Calculated properties

r2SCAN gives Bi3As5Te6 (space group Pm, #6) (-1% (001) biaxial strain) a lattice constant a of 7.150 Å, a lattice constant b of 4.142 Å, a lattice constant c of 14.58 Å, a density of 6.918 g/cm³, a mean distance to the nearest neighbour of 2.772 Å and a shortest distance from Bi to its first shell of neighbours of 2.776 Å. PBEsol predicts that Ge2N2O (space group Imm2, #44) (+2% (100) biaxial strain) has a lattice constant a of 3.062 Å, a lattice constant b of 9.416 Å, a lattice constant c of 4.976 Å, a density of 4.381 g/cm³, a mean distance to the nearest neighbour of 1.797 Å and a shortest distance from O to its first shell of neighbours of 1.773 Å. r2SCAN gives HfZr2Ni4Ge2Si2 (space group Immm, #71) a lattice constant a of 3.868 Å, a lattice constant b of 6.409 Å, a lattice constant c of 12.81 Å, a density of 8.336 g/cm³ and a mean distance to the nearest neighbour of 2.466 Å. r2SCAN predicts that ScNbFeSi2 (space group C2/m, #12) has a lattice constant a of 9.866 Å, a lattice constant b of 3.763 Å, a lattice constant c of 9.219 Å, a density of 5.486 g/cm³, a mean distance to the nearest neighbour of 2.411 Å and a β of the conventional cell of 117.9 °. HSE06 predicts that Sc6AlN7 (space group Immm, #71) (-1.6% (001) biaxial strain) has a lattice constant a of 3.077 Å, a lattice constant b of 4.389 Å, a lattice constant c of 22.05 Å, a density of 4.404 g/cm³, a mean distance to the nearest neighbour of 2.169 Å and a shortest distance from N to its first shell of neighbours of 2.110 Å. r2SCAN gives strontium incorporated on the barium sublattice in Ba2Ir3O9 (space group I23, #197) (1 of 4 replaced) a lattice constant a of 9.420 Å, a mean distance from the doped site to its 9 nearest neighbours of 2.756 Å and a change in volume per atom of -1.014 %. PBEsol gives Ba3V2O3S4 (space group P63, #173) a lattice constant a of 10.04 Å and a lattice constant c of 5.867 Å. Experiment gives it a = 10.166, c = 5.931 Å (293 K, diffraction). r²SCAN+D3(BJ) gives Sn4TiS4Se6 (space group P3m1, #156) a lattice constant a of 3.714 Å, a lattice constant c of 30.38 Å, a density of 5.147 g/cm³, a mean distance to the nearest neighbour of 2.610 Å, a shortest distance from Sn to its first shell of neighbours of 2.588 Å and a longest distance from Sn to its first shell of neighbours of 2.681 Å. r2SCAN predicts that MgYSn2 (space group P4/mmm) has a lattice constant a of 4.754 Å, a lattice constant c of 4.363 Å, a density of 5.904 g/cm³, a mean distance to the nearest neighbour of 3.226 Å, a shortest distance from Sn to its first shell of neighbours of 3.226 Å and a longest distance from Sn to its first shell of neighbours of 3.362 Å. r2SCAN predicts that indium incorporated on the aluminum sublattice (site 1 of 2) in Ga3Al4P7 (space group Imm2, #44) (1 of 8 replaced) has a lattice constant a of 3.888 Å, a lattice constant b of 27.22 Å, a lattice constant c of 5.490 Å, a mean distance from the doped site to its 4 nearest neighbours of 2.522 Å and a change in volume per atom of 1.577 %. r2SCAN predicts that SrRh2B2 (space group Fddd) has a lattice constant a of 6.033 Å, a lattice constant b of 9.396 Å, a lattice constant c of 10.64 Å, a density of 6.939 g/cm³, a mean distance to the nearest neighbour of 2.297 Å and a shortest distance between two atoms of 2.104 Å. When it is measured, a = 10.672 Å (on the paper's own axes). r2SCAN predicts that silicon incorporated on the gallium sublattice (8-fold site) in MgNi4Ga3 (space group R-3m, #166) (1 of 12 replaced) has a lattice constant a of 4.098 Å, a lattice constant c of 20.15 Å, a mean distance from the doped site to its 8 nearest neighbours of 2.374 Å and a change in volume per atom of -0.370 %. vdW-DF3-opt2 gives AlB2-type ZrB2 a lattice constant a of 3.161 Å and a lattice constant c of 3.534 Å. Experimentally, it has a = 3.17 Å (AlB2 type). r2SCAN gives TbPO4 (space group I41/amd, #141) a lattice constant a of 6.923 Å and a lattice constant c of 6.042 Å. Experiment gives it a = 6.941, c = 6.07 Å (diffraction). PBEsol gives HgSbAs (space group R3m, #160) a lattice constant a of 3.881 Å, a lattice constant c of 17.78 Å, a density of 8.537 g/cm³, a mean distance to the nearest neighbour of 2.823 Å and a mean distance from Hg to its 6 nearest neighbours of 3.133 Å. r2SCAN gives antimony incorporated on the niobium sublattice (next to 1 C and 5 N) in Ti5Nb3C2N6 (space group Pm, #6) (1 of 6 replaced) a lattice constant a of 5.345 Å, a lattice constant b of 3.089 Å, a lattice constant c of 10.18 Å, a mean distance from the doped site to its 6 nearest neighbours of 2.236 Å and a change in volume per atom of 2.132 %.